DFT results

crystal & space group & case & lab value & method & remark & result \\
\hline
CuRuZr$_{4}$ & Cmmm & ε$_{biax}$ = +0.5% in the (100) plane & - & DFT-PBEsol & without LO-TO splitting & top zone-centre optical mode 224 cm^-1 \\
CuNi$_{2}$Pt & I4/mmm & - & - & DFT-r2SCAN & - & L* value 85; CIELAB red-green coordinate a* 0.00; color parameter b* 4; CIELAB chroma 4 \\
Br$_{5}$CdFeRb & C2/c & - & - & r²SCAN+U+rVV10 & - & rubidium electric field gradient (V$_{zz}$) 3.53 ×10²¹ V/m²; Rb-site field-gradient asymmetry parameter 0.17; magnitude of the Rb quadrupole coupling constant 11.4 MHz; position of the highest-frequency peak in the rubidium NQR spectrum 5.73 MHz; cadmium electric field gradient (V$_{zz}$) -8.23 ×10²¹ V/m²; Cd-site field-gradient asymmetry parameter 0.71 \\
BHf$_{5}$In$_{3}$ & P6$_{3}$/mcm & - & - & DFT-r2SCAN & - & magnitude of the B quadrupole coupling constant 0.604 MHz; position of the highest-frequency peak in the boron NQR spectrum 0.302 MHz \\
aluminum niobate & P2/c & - & - & WC & - & calculated E$_{gap}$ 3.14 eV \\
InO$_{3}$Sc & R$\bar{3}$ & (10$\bar{1}$4) surface plane, O-terminated, with 2 O beneath, from the bulk band edges & - & DFT-HSE06 & - & E$_{vac}$ − E$_{VBM}$ 8.19 eV \\
SiZn$_{4}$ & I$\bar{4}$2m & - & - & DFT-HSE06 & - & frequency of the lowest Γ-point optical mode (negative values denote imaginary frequencies) -45.11 cm^-1 \\
aluminum nitride & - & ε$_{biax}$ = -2.25% in the (11$\bar{2}$0) plane & AlN (hexagonal, P63mc): a = 3.111, c = 4.974 Å (ceramic, after sintering at 4.95 GPa and 1700 C, X-ray diffraction); unstrained AlN (wurtzite, P63mc): density = 3.23 g/cm³ (300 K) & DFT-r2SCAN & - & unit-cell parameter a 3.067 Å; length of lattice vector c 4.867 Å; mass density 3.371 g/cc; nearest-neighbor distance averaged over all atoms 1.865 Å; minimum first-shell distance around Al 1.865 Å; longest Al bond length in the first coordination shell 1.877 Å \\
In$_{2}$Mg$_{3}$Pd$_{2}$ & R$\bar{3}$m & - & - & DFT-r2SCAN & - & shear modulus G 27.7 GPa; elastic modulus (E) 74.2 GPa; negative ratio of transverse to axial strain 0.34; mass density 6.38 g/cc; incompressibility K 71.9 GPa; universal anisotropy factor A$_{U}$ 0.86 \\
PtSe$_{6}$Sn$_{2}$ & R$\bar{3}$ & - & - & vdW-DF3-opt2 & - & hole effective mass (harmonic mean over directions) 0.236 m_0 \\
Li$_{3}$Mo$_{16}$S$_{32}$Ti$_{4}$ & P$\bar{4}$3m & - & - & a learned potential, on a structure that the potential relaxed and DFT didn't & - & MLIP-relaxed volume (no DFT relaxation) 17.69 Å^3/atom; E$_{f}$ (MLIP energy and geometry, not DFT-relaxed) -0.933 eV per atom; ML-potential decomposition energy (negative if stable, structure relaxed by the potential and not by DFT) 128 meV atom⁻¹ \\
AgCIrY$_{2}$ & P4/mmm & - & - & rMS-RPBEl & - & density of electronic states g(E) within roughly 0.4 eV on either side of the Fermi level 0.335 states/eV per atom \\
CuGdO$_{2}$ & P6$_{3}$/mmc & - & - & DFT-r2SCAN & - & closest Cu–O contact distance 1.80 Å; closest Gd–O contact distance 2.33 Å \\
EuB6 & Pm-3m & - & - & BEEF-vdW & - & E$_{form}$ -0.48 eV per atom \\
double perovskite strontium magnesium molybdate & I4/m & - & band gap = 2.7 eV (powder, diffuse reflectance) & DFT-r2SCAN & - & calculated E$_{g}$ (direct) 2.59 eV \\
Ni$_{6}$SiZn$_{5}$ & Immm & - & - & DFT-r2SCAN & - & elastic stiffness constant C$_{44}$ 119 GPa; elastic stiffness constant C$_{55}$ 73.7 GPa; elastic stiffness constant C$_{66}$ 105 GPa \\
GeS$_{4}$Sc$_{2}$ & Pnma & (001) surface plane, Ge-terminated, with S and S beneath, from the bulk band edges & - & DFT-HSE06 & - & E$_{vac}$ − E$_{VBM}$ 5.46 eV \\
PbBi2CdO6 & R3 & - & - & r²SCAN shifted to the HSE06 gap & - & photon energy hν at the 1 per micron onset of direct absorption 3.05 eV; calculated absorption threshold measured from the band-gap energy 0.12 eV; photon energy hν at the 10 per micron onset of direct absorption 3.44 eV; direct optical absorption coefficient α at λ = 589 nm 0.00 per μm; ideal solar cell efficiency η (thickness L = 0.5 μm, direct absorption) 3.7 % \\
MnPt$_{4}$Zn & P4/mmm & - & - & DFT-r2SCAN & not the ground state & total magnetic moment per atom 0.74 μ_B/atom \\
B$_{4}$LaZr & P6/mmm & - & - & DFT-PBEsol & without LO-TO splitting & top zone-centre optical mode 741 cm^-1 \\
FeGe$_{3}$Ir$_{4}$Y$_{2}$ & P$\bar{4}$m2 & - & - & DFT-r2SCAN & - & incompressibility 175 GPa \\
La$_{6}$P$_{2}$Se$_{3}$Sn & C2/m & - & - & r²SCAN+rVV10 & - & E$_{form}$ -1.93 eV per atom \\
Li$_{4}$Pt$_{3}$Si & R32 & - & - & r²SCAN+SOC & The undoped crystal's own electrons and holes change the coefficient by 10 μV/K or more up to 10²¹ per cm³ at 300 K, up to 10²¹ at 600 K and up to 10²¹ at 900 K, and the second set's often at heavier doping and lower temperature too. Those values hang on the overlap, and on giving electrons and holes the same relaxation time. HSE06 gives these bands no gap & undoped Seebeck coefficient at 300 K 0 uV/K; undoped Seebeck coefficient at 600 K 2 uV/K; undoped Seebeck coefficient at 900 K 2 uV/K \\
Ca3Ge2Si2 & C2/m & - & - & DFT-r2SCAN & - & absorption cross section per particle volume (C$_{abs}$/V) for a small sphere immersed in water, 400 to 700 nm 13 μm²/μm³; absorption cross section per particle volume (C$_{abs}$/V) for a small sphere immersed in water, 700 to 1350 nm 6.5 μm²/μm³ \\